We ran r2SCAN on Ag2HgRuF8 in P2/m and found that its energy above hull (E_hull) is 14 meV per atom, its E_coh is 3.27 eV atom⁻¹, its mass density is 5.97 g/cm³ and its heat of formation with spin-orbit effects included is -1.636 eV atom⁻¹.

We ran PBEsol on Bi2Ta2O7 in Fd-3m, #227 and found that its calculated E_g is 0.00 eV.

When Co5Ni4 in I4/mmm, #139 is calculated with r2SCAN, the interband contribution to ε_2 at 3 eV is 16 and the interband contribution to ε_2 at 5 eV is 4.0.

When ScSnSbO6 in P4_2nm, #102 is calculated with r2SCAN, the net magnetic moment μ is 0.00 μB/atom.

When positive charge carriers (holes) in K2Al2O3F2 in C2/m, #12 is calculated with r2SCAN + spin-orbit coupling, the thermoelectric power (TEP) at 600 K with doping of 1e+18 per cubic centimetre is 734 μV K⁻¹, the thermoelectric power (TEP) at 600 K with doping of 1e+19 per cubic centimetre is 536 μV K⁻¹, the thermoelectric power (TEP) at 600 K with doping of 1e+20 per cubic centimetre is 338 μV K⁻¹ and the thermoelectric power (TEP) at 600 K with doping of 1e+21 per cubic centimetre is 141 μV K⁻¹.

When CaMg4V3O12 in Cc, #9 is calculated with r2SCAN+U, the m_e* at 7° from c is 35 m_e.

When Zr3Ir2Au3 in P-62m, #189 is calculated with r2SCAN, the number of 4d electrons per zirconium atom in filled states is 3.0, the centre of gravity of the occupied Zr 4d states with respect to the Fermi energy is -2.96 eV, the number of 5d electrons per iridium atom in filled states is 8.0, the centre of gravity of the occupied Ir 5d states with respect to the Fermi energy is -3.18 eV, the number of 5d electrons per gold atom in filled states is 9.6 and the centre of gravity of the occupied Au 5d states with respect to the Fermi energy is -4.88 eV.

When MgTi2Ir3 in P4/mmm is calculated with r2SCAN, the calculated E_g is 0.00 eV.

When Cs2AgVS4 in Fddd, #70 is calculated with r2SCAN, the average volume per atom is 31.6 Å³/atom. As measured, it has a volume of 30.87 Å³/atom (diffraction).

We ran r2SCAN on Li2RuF6 in P4_2/mnm, #136 (300 K) and found that its lattice thermal conductivity is 3.0 W/(m K), its lattice thermal conductivity κ_l in the absence of isotopic disorder is 3.0 W/(m K), its phonon thermal conductivity for a grain size of 100 nm is 2.6 W/(m K), its thermal diffusivity of the lattice is 0.96 mm²/s, its volumetric heat capacity at constant volume is 3.13 MJ/(m³ K) and its C_v-weighted anharmonic phonon linewidth as % of frequency is 4.6.

We ran HISS on wurtz-stannite Cu2CdSiS4 (r2SCAN-optimized structure) and found that its calculated E_g is 2.90 eV. In experiments on it, the band gap is 2.45 eV (wurtz-stannite, 300 K, indirect).

We ran r2SCAN on Y6C3SeS2 in C2/m and found that its elastic constant C44 is 91.2 GPa, its elastic constant C55 is 78.8 GPa, its elastic constant C66 is 66.7 GPa, its elastic constant C15 is 9.2 GPa, its elastic constant C25 is -1.2 GPa and its elastic constant C35 is -4.4 GPa.

When amorphous Si71Al29 oxynitride with 5% N is calculated with r2SCAN with HSE06's shift (remark: a learned potential made the glass), the calculated Tauc gap is 6.462 eV and the n (λ = 633 nm) is 1.546.

When an IrRhAl4(010) slab in C2/m, #12 (thickness t = 5.4 Å) is calculated with r2SCAN, the nearest-neighbor distance averaged over all atoms is 2.575 Å, the distance between the top and bottom atomic planes of the slab is 3.519 Å and the closest atom–atom distance is 2.500 Å.

When Ru-99 Moessbauer spectrometry of Mn2RuPt9 in P4/mmm, #123 is calculated with r2SCAN, the isomer shift (IS) at the Ru site relative to Ru metal is -0.43 mm/s, the Mössbauer quadrupole coupling of ruthenium is 0.12 mm/s, the electric field gradient V_zz at Ru is 1.61 ×10²¹ V/m² and the Ru quadrupolar asymmetry parameter η_Q is 0.00.

When SrSnS2 in P2_1/c, #14 is calculated with r2SCAN+rVV10 shifted to the HSE06 gap, the index of refraction at 16° to the a-axis for a wavelength of 589 nm is 3.21, the refractive index at 589 nm at 10° to the c axis is 3.40 and the index of refraction along b at a wavelength of 589 nm is 3.53.

When Ba2Au2Zn in C2/m, #12 (-1.6% (001) biaxial strain) is calculated with PET-OMAD-S (machine-learned potential), the average volume per atom is 28.8 Å³/atom.

We ran HSE06 on AgPt2Se4 in P2/m and found that its calculated E_g is 0.69 eV.

We ran rev-vdW-DF2 on D022 NbAl3 and found that its N(E) within ~0.2 eV of E_F is 0.155 states/eV per atom and its Fermi-surface average of v_F is 2.913 10⁵ m/s.

When cubic TiC(100) with a tetragonal ZrSiS(001) overlayer is calculated with r2SCAN+rVV10, the work of separation per unit area is 0.471 J/m2, the minimum atom–atom distance between film and substrate is 3.05 Å and the work function of ZrSiS minus that of TiC is 0.195 eV.

We ran r2SCAN on MgZrO3 in R-3, #148 (600 K) and found that its phonon frequency below which 50% of the heat is carried is 73 1/cm and its phonon frequency below which 90% of the heat is carried is 257 1/cm.

When K2O2 in Cmce is calculated with HSE06, the heat of formation is -1.03 eV atom⁻¹. In experiments on K2O2 (Cmce), the formation enthalpy is -494.1 kJ/mol (298.15 K).

We ran r2SCAN on Bi2TeO6 in Cmce, #64 and found that its electron effective mass m_n* (density of states) is 0.49 m_e, its effective conduction band density of states (300 K) is 8.7e+18 cm⁻³, its energy offset of the second conduction band from the first is 1.57 eV, its hole effective mass is 2.8 m_e, its DOS effective mass m*_DOS (holes) is 6.9 m_e and its valence band effective density of states N_v at 300 K is 4.6e+20 cm⁻³.

We ran r2SCAN on a Sc6Sn2O(20-21) slab in P-3m1, #164 and found that its E_surf is 1.15 J/m2.

When BaSm2S4 in Pnma, #62 (300 K) is calculated with r2SCAN+rVV10, the lattice thermal conductivity along the a axis within a single 100 nm grain is 1.2 W/(m K), the grain-interior phonon thermal conductivity parallel to b at 100 nm grain size is 3.0 W/(m K) and the phonon thermal conductivity in the c direction inside one 100 nm grain is 1.4 W/(m K).

When Hf4GePN2 in P-6m2 is calculated with r2SCAN, the absorption cross section per particle volume (C_abs/V) for a small sphere immersed in water, 400 to 700 nm is 14 μm²/μm³ and the absorption cross section per particle volume (C_abs/V) for a small sphere immersed in water, 700 to 1350 nm is 4.8 μm²/μm³.

We ran r2SCAN on Zr2MnRu in P4/mmm, #123 and found that its net magnetic moment μ is 0.00 μB/atom.

When the β-Ga1.25Al0.75O3/β-AlGa0.5In0.5O3 interface (substrate: β-Ga1.25Al0.75O3(010)) is calculated with a dielectric-dependent hybrid + spin-orbit coupling (remark: this method failed a lab check: barrier for holes), the valence band offset (β-Ga1.25Al0.75O3 relative to β-AlGa0.5In0.5O3) is 0.111 eV.

We ran r2SCAN+U shifted to the HSE06 gap on Fr2NaTiF6 in C2/m, #12 and found that its threshold energy for direct absorption of 1 per micrometer is 7.82 eV, its calculated E_onset − E_g is 4.60 eV, its threshold energy for direct absorption of 10 per micrometer is 8.08 eV, its direct optical absorption coefficient α at λ = 589 nm is 0.00 per μm and its ideal solar conversion efficiency of a 0.5 micron thick PV cell without phonon-assisted absorption is 0.2 %.

When LaNiCu2 in P-1 is calculated with r2SCAN, the lightness (L*) is 78, the CIELAB a* (+ red, − green) is 0.00, the CIELAB b* is 2 and the colour coordinate C* (CIELAB) is 2.

We ran r2SCAN on VMn2As4 in C2/m and found that its magnitude of C_Q(Mn) is 22.4 MHz and its highest ν_NQR(Mn) is 6.62 MHz.

We ran r2SCAN on Sr4Mg3Rh2 in C2/m, #12 and found that its Mg–Rh nearest-neighbor distance is 2.68 Å and its Sr–Rh nearest-neighbor distance is 3.06 Å.